First-principles data

r²SCAN run on Ca3Ir7B2 in R-3m (remark: metallic, and in good metals electrons carry most of the heat) finished: Pugh ratio (K/G) = 2.88, longitudinal acoustic velocity = 4.66 km/s, transverse acoustic velocity = 2.27 km/s, average sound velocity = 2.55 km/s, Debye temperature θD = 304 K, minimum lattice contribution to the thermal conductivity = 0.82 W/m-K
r2SCAN+U run on Al3CrO6(10-14) in R-3 finished: E_surf = 1.83 J/m^2
r2SCAN+rVV10 run on non-crystalline Si0.66Al0.34O0.92N0.61 (remark: a learned potential made the glass) finished: specific mass = 2.85 g/cc
r2SCAN+rVV10 run on ordered In0.5Al0.5Sb in P-4m2 finished: ab-plane hole mass = 0.28 m_e, c-axis hole effective mass = 0.37 m_e
HSE06+D3 run on 2H-tungsten(IV) sulfide in P63/mmc, strained +1.12% in shear between [11-20] and [0001] (remark: without LO-TO splitting) finished: top zone-centre optical mode = 460 cm-1 [measured: unstrained WS2 (P63/mmc): highest zone-centre phonon = 438.3 cm⁻¹ (powder, 300 K, infrared reflectance)]
r²SCAN run on AgZn3 in Imm2 finished: mean atomic volume = 14.9 Å³ per atom
r²SCAN run on NaErO2 in R-3m, at 300 K finished: lattice contribution to the thermal conductivity = 10 W/m-K, phonon thermal conductivity of the isotopically pure crystal = 10 W/m-K, κL at 100 nm grain size = 6.8 W/m-K, lattice contribution to the thermal diffusivity = 3.9 mm²/s, isochoric heat capacity per unit volume = 2.62 MJ/(m³ K), Cv-weighted anharmonic phonon linewidth as % of frequency = 2.4
r²SCAN run on La3IrSn in Pnma finished: electric field gradient (EFG) Vzz at tin nuclei = 3.88 ×10²¹ V/m², η of the EFG at Sn = 0.67